Simulation summary

With PBEsol+DMFT at 600 K with a fixed double counting, paramagnetic, we obtain for cubic PdTe2 (space group Pa-3, cubic) (double counting: fixed, bands: pbesol, kelvin: 600) an Eg (DMFT, paramagnetic) of 0.0 eV, a correlation-induced mass enhancement calculated with DMFT of 1.00, a DMFT Sommerfeld coefficient per mole of formula units of 4.5 mJ/(mol K²), a largest long-lived local moment along one axis in paramagnetic DMFT of 0.05 Bohr magnetons and a maximum root-mean-square z component of the instantaneous local moment in DMFT of 0.79 Bohr magnetons. Experiment gives PdTe2 (C6, P-3m1) a band gap of 0 eV (a metal, no gap). Experiment gives PdTe2 (P-3m1) a Sommerfeld coefficient of 6 mJ/(mol K²) (from 0.4 to 3 K, from the normal state's heat capacity, on a single crystal). Calculations on YBi2Cu2O4Se2 (space group I4/mmm) (double counting: following, kelvin: 600) with r2SCAN+DMFT at 600 K, paramagnetic yield an Eg (DMFT, paramagnetic) of 0.0 eV, a correlation-induced mass enhancement calculated with DMFT of 1.00, a DMFT Sommerfeld coefficient per mole of formula units of 4.6 mJ/(mol K²), a largest long-lived local moment along one axis in paramagnetic DMFT of 0.01 Bohr magnetons and a maximum root-mean-square z component of the instantaneous local moment in DMFT of 0.28 Bohr magnetons. Experimentally, YBi2Cu2O4Se2 (I4/mmm) has a Sommerfeld coefficient of 3.6 mJ/(mol K²) (in a sample slightly short of selenium, at a low temperature, from the heat capacity, on a polycrystal). Calculations on cubic CoTi2 (space group Fd-3m, cubic) (u: 6.6, double counting: fixed, bands: pbesol, kelvin: 600) with PBEsol+DMFT at 600 K with U = 6.6 eV and a fixed double counting, paramagnetic yield an Eg (DMFT, paramagnetic) of 0.0 eV, a correlation-induced mass enhancement calculated with DMFT of 1.35, a DMFT Sommerfeld coefficient per mole of formula units of 13.6 mJ/(mol K²), a largest long-lived local moment along one axis in paramagnetic DMFT of 0.25 Bohr magnetons and a maximum root-mean-square z component of the instantaneous local moment in DMFT of 1.68 Bohr magnetons. As measured, CoTi2 (Fd-3m) has a band gap of 0 eV (a metal, no gap) and a Sommerfeld coefficient of 5.85 mJ/(mol K²) (by heat capacity, on a single crystal). Calculations on hexagonal Pd2Si (space group P-62m, hexagonal) with PBEsol+DMFT at 600 K with a fixed double counting, paramagnetic yield an Eg (DMFT, paramagnetic) of 0.0 eV, a correlation-induced mass enhancement calculated with DMFT of 1.02, a DMFT Sommerfeld coefficient per mole of formula units of 1.3 mJ/(mol K²), a maximum root-mean-square z component of the instantaneous local moment in DMFT of 0.73 Bohr magnetons and a largest long-lived local moment along one axis in paramagnetic DMFT of 0.00 Bohr magnetons. Experimentally, it has a band gap of 0 eV (a metal, no gap) and a Sommerfeld coefficient of 1.659 mJ/(mol K²) (low-temperature specific heat). Calculations on hexagonal GaCr2C (space group P63/mmc, hexagonal) (u: 8.0, double counting: fixed, bands: pbesol, kelvin: 600) with PBEsol+DMFT at 600 K with U = 8 eV and a fixed double counting, paramagnetic yield an Eg (DMFT, paramagnetic) of 0.0 eV, a correlation-induced mass enhancement calculated with DMFT of 2.00, a DMFT Sommerfeld coefficient per mole of formula units of 19.0 mJ/(mol K²), a largest long-lived local moment along one axis in paramagnetic DMFT of 0.90 Bohr magnetons and a maximum root-mean-square z component of the instantaneous local moment in DMFT of 2.19 Bohr magnetons. Experiment gives GaCr2C (Cr2AlC type, P63/mmc) a band gap of 0 eV (a metal, no gap) and a Sommerfeld coefficient of 20.248 mJ/(mol K²) (specific heat). With PBEsol+DMFT at 600 K with a fixed double counting, paramagnetic, we obtain for alpha-MoSi2 (space group I4/mmm) an Eg (DMFT, paramagnetic) of 0.0 eV, a correlation-induced mass enhancement calculated with DMFT of 1.06, a DMFT Sommerfeld coefficient per mole of formula units of 0.6 mJ/(mol K²), a maximum root-mean-square z component of the instantaneous local moment in DMFT of 1.67 Bohr magnetons and a largest long-lived local moment along one axis in paramagnetic DMFT of 0.04 Bohr magnetons. In experiments on MoSi2 (I4/mmm), the Sommerfeld coefficient is 0.57 mJ/(mol K²) (low-temperature specific heat). With PBEsol+DMFT at 600 K with a fixed double counting, paramagnetic, we obtain for Cr2GeC MAX phase (double counting: fixed, bands: pbesol, kelvin: 600) an Eg (DMFT, paramagnetic) of 0.0 eV, a correlation-induced mass enhancement calculated with DMFT of 1.79, a DMFT Sommerfeld coefficient per mole of formula units of 17.4 mJ/(mol K²), a largest long-lived local moment along one axis in paramagnetic DMFT of 0.74 Bohr magnetons and a maximum root-mean-square z component of the instantaneous local moment in DMFT of 2.10 Bohr magnetons. In the lab, Cr2GeC (Cr2AlC type, P63/mmc) shows a band gap of 0 eV (a metal, no gap) and a Sommerfeld coefficient of 26.12 mJ/(mol K²) (specific heat). Calculations on Heusler SnNbNi2 with PBEsol+DMFT at 600 K with a fixed double counting, paramagnetic yield an Eg (DMFT, paramagnetic) of 0.0 eV, a correlation-induced mass enhancement calculated with DMFT of 1.20, a DMFT Sommerfeld coefficient per mole of formula units of 5.9 mJ/(mol K²), a maximum root-mean-square z component of the instantaneous local moment in DMFT of 1.72 Bohr magnetons and a largest long-lived local moment along one axis in paramagnetic DMFT of 0.10 Bohr magnetons. Experiment gives it a band gap of 0 eV (Heusler, a metal, no gap) and a Sommerfeld coefficient of 5.16 mJ/(mol K²). Calculations on L21 AlVNi2 (double counting: fixed, kelvin: 600) with PBEsol+DMFT at 600 K with a fixed double counting, paramagnetic yield an Eg (DMFT, paramagnetic) of 0.0 eV, a correlation-induced mass enhancement calculated with DMFT of 1.40, a DMFT Sommerfeld coefficient per mole of formula units of 11.0 mJ/(mol K²), a largest long-lived local moment along one axis in paramagnetic DMFT of 0.50 Bohr magnetons and a maximum root-mean-square z component of the instantaneous local moment in DMFT of 1.95 Bohr magnetons. Experiment gives AlVNi2 (Heusler, Fm-3m) a band gap of 0 eV (a metal, no gap) and a Sommerfeld coefficient of 14.168 mJ/(mol K²). Calculations on layered perovskite RuSr2O4 (double counting: following, bands: pbesol, kelvin: 300) with PBEsol+DMFT at 300 K, paramagnetic yield an Eg (DMFT, paramagnetic) of 0.0 eV, a correlation-induced mass enhancement calculated with DMFT of 2.46, a DMFT Sommerfeld coefficient per mole of formula units of 23.9 mJ/(mol K²), a largest long-lived local moment along one axis in paramagnetic DMFT of 0.78 Bohr magnetons and a maximum root-mean-square z component of the instantaneous local moment in DMFT of 1.767 Bohr magnetons. In experiments on it, the Sommerfeld coefficient is 38.22 mJ/(mol K²) (from 1.5 to 7 K, from the heat capacity, on a single crystal). With PBEsol+DMFT at 600 K with a fixed double counting, paramagnetic, we obtain for tetragonal CoYC (space group P42/mmc, tetragonal) (double counting: fixed, bands: pbesol, kelvin: 600) an Eg (DMFT, paramagnetic) of 0.0 eV, a correlation-induced mass enhancement calculated with DMFT of 2.35, a DMFT Sommerfeld coefficient per mole of formula units of 22.3 mJ/(mol K²), a largest long-lived local moment along one axis in paramagnetic DMFT of 0.71 Bohr magnetons and a maximum root-mean-square z component of the instantaneous local moment in DMFT of 1.55 Bohr magnetons. In the lab, CoYC (P42/mmc) shows a band gap of 0 eV (a metal, no gap) and a Sommerfeld coefficient of 14.01 mJ/(mol K²). Calculations on NiSi (space group Pmmn) with PBEsol+DMFT at 600 K with a fixed double counting, paramagnetic yield an Eg (DMFT, paramagnetic) of 0.0 eV, a correlation-induced mass enhancement calculated with DMFT of 1.14, a DMFT Sommerfeld coefficient per mole of formula units of 1.4 mJ/(mol K²), a maximum root-mean-square z component of the instantaneous local moment in DMFT of 0.97 Bohr magnetons and a largest long-lived local moment along one axis in paramagnetic DMFT of 0.00 Bohr magnetons. Experimentally, NiSi (Pnma) has a band gap of 0 eV (a metal, no gap) and a Sommerfeld coefficient of 1.73 mJ/(mol K²). Calculations on tetragonal Mn2B (space group I4/mcm, tetragonal) (double counting: fixed, bands: pbesol, kelvin: 300) with PBEsol+DMFT at 300 K with a fixed double counting, paramagnetic yield an Eg (DMFT, paramagnetic) of 0.0 eV, a correlation-induced mass enhancement calculated with DMFT of 1.77, a DMFT Sommerfeld coefficient per mole of formula units of 10.4 mJ/(mol K²), a largest long-lived local moment along one axis in paramagnetic DMFT of 0.36 Bohr magnetons and a maximum root-mean-square z component of the instantaneous local moment in DMFT of 2.08 Bohr magnetons. In the lab, Mn2B (phase not stated) shows a band gap of 0 eV (a metal, no gap) and a Sommerfeld coefficient of 13.761 mJ/(mol K²). With PBEsol+DMFT at 600 K with a fixed double counting, paramagnetic, we obtain for LaNi2P2 (space group I4/mmm) an Eg (DMFT, paramagnetic) of 0.0 eV, a correlation-induced mass enhancement calculated with DMFT of 1.17, a DMFT Sommerfeld coefficient per mole of formula units of 8.1 mJ/(mol K²), a maximum root-mean-square z component of the instantaneous local moment in DMFT of 1.00 Bohr magnetons and a largest long-lived local moment along one axis in paramagnetic DMFT of 0.10 Bohr magnetons. When it is measured, the band gap is 0 eV (a metal, no gap) and the Sommerfeld coefficient is 7.4 mJ/(mol K²) (at low temperatures, from the heat capacity, on a polycrystal). With PBEsol+DMFT at 600 K with a fixed double counting, paramagnetic, we obtain for ThNi5 (space group P6/mmm) an Eg (DMFT, paramagnetic) of 0.0 eV, a correlation-induced mass enhancement calculated with DMFT of 1.54, a DMFT Sommerfeld coefficient per mole of formula units of 34.9 mJ/(mol K²), a maximum root-mean-square z component of the instantaneous local moment in DMFT of 1.04 Bohr magnetons and a largest long-lived local moment along one axis in paramagnetic DMFT of 0.14 Bohr magnetons. Experiment gives it a band gap of 0 eV (Haucke compound, a metal, no gap) and a Sommerfeld coefficient of 38.28 mJ/(mol K²) (Haucke compound, polycrystal, low-temperature calorimetry). Calculations on cubic Fe4LaSb12 (space group Im-3, cubic) (u: 4.3, j: 0.62, double counting: fixed, bands: r2scan, kelvin: 600) with r2SCAN+DMFT at 600 K with U = 4.3 eV, J = 0.62 eV and a fixed double counting, paramagnetic yield an Eg (DMFT, paramagnetic) of 0.0 eV, a correlation-induced mass enhancement calculated with DMFT of 1.30, a DMFT Sommerfeld coefficient per mole of formula units of 41.1 mJ/(mol K²), a largest long-lived local moment along one axis in paramagnetic DMFT of 0.29 Bohr magnetons and a maximum root-mean-square z component of the instantaneous local moment in DMFT of 1.567 Bohr magnetons. As measured, Fe4LaSb12 (Im-3) has a band gap of 0 eV (a metal, no gap) and a Sommerfeld coefficient of 122.1 mJ/(mol K²) (at low temperatures, by thermal-relaxation calorimetry, on a polycrystal).